Simulation summary

Calculations on Zr(NH3)F4 [P-1, #2] with r2SCAN+rVV10 yield a ratio of bulk to shear moduli (K/G) of 1.74, a longitudinal sound velocity vL of 4.54 km/s, a shear-wave speed cs of 2.59 km/s, a Debye velocity of 2.88 km/s, a ΘD of 403 K and a κph,min of 1.2 W/m·K.
With r2SCAN meta-GGA, we obtain for MnPdSb4 [P2/m, #10] (remark: metallic, and in good metals electrons carry most of the heat) a ratio of bulk to shear moduli (K/G) of 2.22, a longitudinal sound velocity vL of 3.70 km/s, a shear-wave speed cs of 1.96 km/s, a Debye velocity of 2.20 km/s, a ΘD of 226 K and a κph,min of 0.51 W/m·K.
With r2SCAN+rVV10, we obtain for K2PtAs2 [Cmcm, #63] a ratio of bulk to shear moduli (K/G) of 1.91, a longitudinal sound velocity vL of 2.95 km/s, a shear-wave speed cs of 1.64 km/s, a Debye velocity of 1.82 km/s, a ΘD of 180 K and a κph,min of 0.38 W/m·K.
Calculations on antiperovskite Ti3TlN with r2SCAN meta-GGA (remark: metallic, and in good metals electrons carry most of the heat) yield a ratio of bulk to shear moduli (K/G) of 2.11, a longitudinal sound velocity vL of 5.56 km/s, a shear-wave speed cs of 3.00 km/s, a Debye velocity of 3.34 km/s, a ΘD of 405 K and a κph,min of 1.1 W/m·K.
With r2SCAN+rVV10, we obtain for tetragonal PdBi2 (remark: metallic, and in good metals electrons carry most of the heat) a ratio of bulk to shear moduli (K/G) of 3.71, a longitudinal sound velocity vL of 2.66 km/s, a shear-wave speed cs of 1.19 km/s, a Debye velocity of 1.34 km/s, a ΘD of 137 K and a κph,min of 0.33 W/m·K. Experiment gives PdBi2 (I4/mmm) a Debye temperature of 138 K (tetragonal beta phase, single crystal, calorimetric, relaxation calorimetry).
Calculations on BiCo2O6 [P-31m] with r2SCAN+U (remark: metallic, and in good metals electrons carry most of the heat) yield a ratio of bulk to shear moduli (K/G) of 2.23, a longitudinal sound velocity vL of 6.33 km/s, a shear-wave speed cs of 3.35 km/s, a Debye velocity of 3.75 km/s, a ΘD of 514 K and a κph,min of 1.5 W/m·K.
With r2SCAN meta-GGA, we obtain for BiSc4N3 [P6_3/mmc, #194] (remark: metallic, and in good metals electrons carry most of the heat) a ratio of bulk to shear moduli (K/G) of 1.61, a longitudinal sound velocity vL of 6.48 km/s, a shear-wave speed cs of 3.77 km/s, a Debye velocity of 4.19 km/s, a ΘD of 512 K and a κph,min of 1.3 W/m·K.
With r2SCAN meta-GGA, we obtain for RuIrZnGa [F-43m, #216] (remark: metallic, and in good metals electrons carry most of the heat) a ratio of bulk to shear moduli (K/G) of 2.34, a longitudinal sound velocity vL of 5.24 km/s, a shear-wave speed cs of 2.74 km/s, a Debye velocity of 3.06 km/s, a ΘD of 383 K and a κph,min of 1.1 W/m·K.
With r2SCAN meta-GGA, we obtain for Zn3Mo2O9 [P21/m] a ratio of bulk to shear moduli (K/G) of 1.84, a longitudinal sound velocity vL of 4.53 km/s, a shear-wave speed cs of 2.54 km/s, a Debye velocity of 2.83 km/s, a ΘD of 345 K and a κph,min of 0.89 W/m·K.
With r2SCAN meta-GGA, we obtain for TiNiAl [P-62m, #189] (remark: metallic, and in good metals electrons carry most of the heat) a ratio of bulk to shear moduli (K/G) of 2.03, a longitudinal sound velocity vL of 6.98 km/s, a shear-wave speed cs of 3.80 km/s, a Debye velocity of 4.24 km/s, a ΘD of 525 K and a κph,min of 1.4 W/m·K.
With r2SCAN meta-GGA, we obtain for SrCaZnAsP [Cmc21] a ratio of bulk to shear moduli (K/G) of 1.49, a longitudinal sound velocity vL of 4.90 km/s, a shear-wave speed cs of 2.92 km/s, a Debye velocity of 3.23 km/s, a ΘD of 333 K and a κph,min of 0.72 W/m·K.
With r2SCAN+rVV10, we obtain for Y4TeSe5 [C2/m] a ratio of bulk to shear moduli (K/G) of 1.75, a longitudinal sound velocity vL of 3.89 km/s, a shear-wave speed cs of 2.22 km/s, a Debye velocity of 2.46 km/s, a ΘD of 236 K and a κph,min of 0.48 W/m·K.